Calculations on Ho-211 (CuHo2BaO5) with r2SCAN+U (remark: 4f levels left out) yield a calculated band gap of 2.15 eV. Calculations on monoclinic Mn16SiC4 in C2/m with r2SCAN meta-GGA yield a volume of 11.3 Å³ per atom. Experimentally, it has a volume of 10.61 Å³/atom (293 K, diffraction). Calculations on tetragonal WK2Br2Cl4 in I4/m with r2SCAN+U+rVV10 yield an elastic constant (C16) of 0.1 GPa. Calculations on holes in the valence band of tetragonal AlAuMg2Se4 in I-42m with r2SCAN with spin–orbit coupling yield a Seebeck coefficient at 300 K (doping 1e+18 per cm³) of 713 μV/K, a Seebeck coefficient at 300 K (doping 1e+19 per cm³) of 515 μV/K, a Seebeck coefficient at 300 K (doping 1e+20 per cm³) of 321 μV/K and a Seebeck coefficient at 300 K (doping 1e+21 per cm³) of 147 μV/K. Calculations on conduction-band electrons in arsenolamprite (As) with r2SCAN with spin–orbit coupling (remark: The undoped crystal's own electrons and holes change the coefficient by 10 μV/K or more up to 10¹⁸ per cm³ at 300 K, up to 10¹⁹ at 600 K and up to 10²⁰ at 900 K, and the second set's often at heavier doping and lower temperature too. Those values hang on the gap, and on giving electrons and holes the same relaxation time. r2SCAN usually makes a gap too narrow. HSE06 gives these bands a gap of 0.28 eV) yield a highest power factor over relaxation time (with a coefficient of at least 100 microvolt per K, 300 K) of 2.8 ×10¹⁰ W/(m K² s) and a highest power factor over relaxation time (with a coefficient of at least 100 microvolt per K, 600 K) of 32 ×10¹⁰ W/(m K² s). With r2SCAN+rVV10, we obtain for monoclinic AuGeTe3 in C2/m a states at the Fermi level per eV per atom of its element (Au 5d) of 0.16, a states at the Fermi level per eV per atom of its element (Ge 4s) of 0.073, a states at the Fermi level per eV per atom of its element (Ge 4p) of 0.076, a states at the Fermi level per eV per atom of its element (Te 5s) of 0.018 and a states at the Fermi level per eV per atom of its element (Te 5p) of 0.33. Calculations on monoclinic Ta4C3 in C2/m with r2SCAN meta-GGA yield a nearest neighbours (Ta–C) of 2.14 Å. With r2SCAN+rVV10, we obtain for Im-3m Li (111) on Pm-3m ZrRh3 (111), fit 3 a work of separation of 2.40 J/m², a shortest distance across of 2.45 Å and a contact potential of -1.61 eV.